Laboratory data

formula, source, conventional cell volume [Å³]
"FeS2 (Pca21, Z = 4, diffraction)", measured, 159.2